Calculated properties

Cs2LiCuH4 (Fddd) was studied in r²SCAN, where its electron density of states mass equals 0.69 m_e, its effective density of conduction states at 300 K equals 1.4e+19 per cm³, its distance to the next conduction band equals 0.90 eV, its hole mass equals 1.7 m_e, its hole density of states mass equals 2.9 m_e and its effective density of valence states at 300 K equals 1.3e+20 per cm³. Zr4AsTe5 (C2/m) was studied in r2SCAN+rVV10, where its reflectance (450 nm) equals 30 %, its reflectance (550 nm) equals 40 %, its reflectance (633 nm) equals 48 % and its reflectance (650 nm) equals 49 %. Zr2Rh3Si (R-3m) was studied in r²SCAN, where its nearest neighbours (Rh–Si) equals 2.48 Å and its nearest neighbours (Zr–Rh) equals 2.86 Å. Within PBEsol, a neutral Li interstitial in InGa3P2As2 (Amm2) (32-atom cell, from the pure elements) is found to have a defect formation energy of 0.17 eV. Within r2SCAN+D3(BJ), CS2 (Pnma) (at 1.5 gigapascals) is found to have a volume of 22.5 Å³/atom. Mg6Rh2Ag (P-3m1) was studied in r²SCAN, where its resistivity times mean free path along worst axis equals 12.1 ×10⁻¹⁶ Ω m². Hg2SiTe4 (I-42m) was studied in AM05, where its elastic constant C33 equals 34.56 GPa, its elastic constant C44 equals 20.99 GPa, its Poisson's ratio (Hill average) equals 0.281, its longitudinal speed of sound in a polycrystal equals 2.607 km/s, its transverse speed of sound in a polycrystal equals 1.438 km/s and its elastic Debye temperature equals 147.1 K. Within r2SCAN+U shifted to the HSE06 gap, Li4CoMn3O8 (C2/m) is found to have a computed onset above band gap of 0.56 eV, an onset of direct absorption at 10 per μm of 2.96 eV, a direct absorption at 589 nm of 0.00 per μm and an efficiency of an ideal solar cell 0.5 μm thick by direct absorption of 11.4 %. Within HSE06, Co3Al (Fm-3m) (remark: doubtful: the run may have ended in a false, metastable or unconverged electronic or spin state; without LO-TO splitting) is found to have a top optical phonon of 340 cm-1. H at the O position (HO) in a-O60Ga40 (averaged over sites) was studied in HSE06 (remark: this method failed its lab check; a learned potential made the glass), where its effective correlation energy U (charge 0) equals -1.09 eV. Within r²SCAN, Ti3Mn2Co (P4/mmm) is found to have a wavelength (dip in reflectance) of 560 nm and a reflectance (dip in reflectance) of 52 %. Sc5MgAl6 (Immm) was studied in r²SCAN, where its shear modulus equals 41.3 GPa, its Young's modulus equals 105 GPa, its Poisson ratio equals 0.27, its density equals 2.99 g/cm³, its hydrostatic bulk modulus equals 77.6 GPa and its universal anisotropy index equals 8.9. Within RPBE, the (110) face of MgMnSc4Se8 (F-43m) is found to have an adsorption energy of N by RPBE of 1.24 eV. Within HSE06, Eu2TeI2 (R-3m) is found to have a computed layer band gap of 2.00 eV. Within r2SCAN+rVV10, Cu2GeTe4 (I-42m) is found to have an absorption of a small sphere in water (400 to 700 nm) of 17 μm²/μm³ and an absorption of a small sphere in water (700 to 1350 nm) of 17 μm²/μm³. LaMgAg4 (F-43m) was studied in r²SCAN, where its field gradient Vzz (La) equals 0.00 ×10²¹ V/m², its field gradient Vzz (Mg) equals 0.00 ×10²¹ V/m², its field gradient Vzz (Ag) equals -7.28 ×10²¹ V/m² and its field gradient's asymmetry (Ag) equals 0.00. NbAs(001) on AgSbF6(100) was studied in r2SCAN+rVV10, where its shortest distance across equals 2.00 Å. Within r²SCAN, HoFe2B2 (I4/mmm) (remark: metallic, and in good metals electrons carry most of the heat) is found to have a bulk over shear modulus of 1.54, a longitudinal sound speed of 5.68 km/s, a transverse sound speed of 3.35 km/s, a mean sound speed of 3.71 km/s, a Debye temperature of 489 K and a minimum lattice thermal conductivity of 1.3 W/(m K). SrAu (Cmcm) was studied in r²SCAN, where its daylight through a 10 nm film equals 57 %, its width of hyperbolic range equals 0.00 eV and its mean interband ε2 from 800 to 2500 nm equals 22. The (100) face of Cs2RbNbOF5 (I4mm) (t_film = 13.3 Å) was studied in HISS (remark: doubtful: the average over energy may be far from the value at the Fermi level itself, and can even change the other way), where its density of states within about 0.2 eV of the Fermi level equals 0.572 states/eV per atom. B33 TiNi was studied in r²SCAN, where its volume equals 13.5 Å³/atom. In the lab, TiNi (P21/m) shows a volume of 13.70 Å³/atom (diffraction). Within r²SCAN, IrPt2 (P-3m1) is found to have an absorption of a small sphere in water (400 to 700 nm) of 9.4 μm²/μm³ and an absorption of a small sphere in water (700 to 1350 nm) of 1.5 μm²/μm³. Within r2SCAN with HSE06's shift, amorphous Sb55S17Te17Se11 (remark: a learned potential made the glass) is found to have a refractive index at 1550 nm of 4.757. Within r²SCAN, D022 TiAl3 (I4/mmm) is found to have an energy of formation of -0.43 eV/atom. Experiment gives it a formation enthalpy of -34 kcal/mol. The Ca–Hf complex (CaAl–HfAl) in wurtzite AlN (P63mc) was studied in HSE06, where its binding energy (positive if they attract) (Ca_Al(+1) + Hf_Al(+1) → Ca_Al–Hf_Al(+2)) equals -0.09 eV, its binding energy (positive if they attract) (Ca_Al(0) + Hf_Al(+1) → Ca_Al–Hf_Al(+1)) equals 0.21 eV, its binding energy (positive if they attract) (Ca_Al(-1) + Hf_Al(+1) → Ca_Al–Hf_Al(0)) equals 0.61 eV and its binding energy (positive if they attract) (Ca_Al(-1) + Hf_Al(0) → Ca_Al–Hf_Al(-1)) equals 0.21 eV. NaSrInBr4 (Imma) was studied in r2SCAN+rVV10, where its volume equals 34.5 Å³/atom. Within r2SCAN+U, Na2SrMnV2O8 (P21/c) is found to have an effective density of valence states at 300 K of 1.4e+20 per cm³, a distance to the next valence band of its spin of 0.09 eV and a distance to the valence top of the other spin of 1.83 eV. MgMn2Se4 (Fd-3m) was studied in r²SCAN, where its shear modulus equals 10.3 GPa, its Young's modulus equals 29.2 GPa, its Poisson ratio equals 0.42, its density equals 4.69 g/cm³, its hydrostatic bulk modulus equals 61.3 GPa and its universal anisotropy index equals 29. MgMnV4O12 (C2) was studied in r2SCAN+U, where its effective density of valence states at 300 K equals 1.8e+20 per cm³, its distance to the next valence band of its spin equals 0.34 eV and its distance to the valence top of the other spin equals 1.30 eV. Within r2SCAN+rVV10, K2PbPuBr8 (P2/m) is found to have an energy above hull of 84 meV/atom, a cohesive energy of 3.25 eV/atom, a density of 4.35 g/cm³ and a formation energy with spin-orbit coupling of -1.520 eV/atom. a-(SnO2)0.67(SiO2)0.25(WO3)0.08 was studied in r2SCAN+rVV10 (remark: a learned potential made the glass), where its mean Born charge (O) equals -1.95 e, its mean Born charge (Si) equals 3.41 e, its mean Born charge (Sn) equals 4.11 e and its mean Born charge (W) equals 5.38 e. Within r2SCAN+U, Li2CrO2F (P-3m1) is found to have a field gradient Vzz (Li) of 0.032 ×10²¹ V/m², a field gradient's asymmetry (Li) of 0.36, a quadrupole coupling size (Li) of 0.031 MHz, a highest NQR line (Li) of 0.016 MHz, a field gradient Vzz (Cr) of -0.28 ×10²¹ V/m² and a field gradient's asymmetry (Cr) of 0.15.